tetragonal indium sulfide (InS) (space group No. 84), element: In / PBEsol, harmonic, at constant volume / harmonic C_v(298 K) from PBEsol 46.4 J/(mol K); vs experiment: InS (Pnnm): heat capacity 48.1 J/(mol K) (298 K)
cubic Al (space group No. 225) / DFT-PBEsol / mean coefficient of linear thermal expansion at T = 300 K 19.02 10⁻⁶/K / Grüneisen constant γ at 300 K 2.021 / heat capacity at 300 K under constant pressure 23.80 J/(mol K) / standard entropy at 298.15 K 26.62 J/(mol K); vs experiment: linear thermal expansion coefficient 23.6 10⁻⁶/K (wire), Grüneisen parameter 2.19, heat capacity 24.3 J/(mol K) (at STP), standard entropy 28.3 J/(mol K) (298.15 K, evaluated compilation)
hexagonal IrZn intermetallic (space group No. 187), element: Zn / PET-OMAD, harmonic (on a structure that the potential relaxed and DFT didn't) / upper edge divided by lower edge of the lowest-frequency gap in the phonon spectrum computed with a machine-learning force field (1 without a gap) 1.04 / MLIP zero-point energy E_ZPE 27.5 meV/atom / S_vib (298 K, MLIP) 71.4 J/(mol K) / lattice specific heat C_v at 298 K (harmonic phonons, ML potential) 47.6 J/(mol K) / MLIP-predicted mean zinc phonon frequency 172 cm-1 / 1D u_rms (Zn, 298 K, ML potential) 0.077 Å
monoclinic ThN₂H₂ (space group No. 11) / r²SCAN+rVV10, harmonic / ratio of upper to lower edge energy of the lowest-energy phonon gap with the r2SCAN meta-GGA (taken as 1 if gapless) 1.12 / zero-point energy (r2SCAN) 146.8 meV/atom / vibrational contribution to the entropy at 298 K using the r²SCAN functional 82.0 J/(mol K)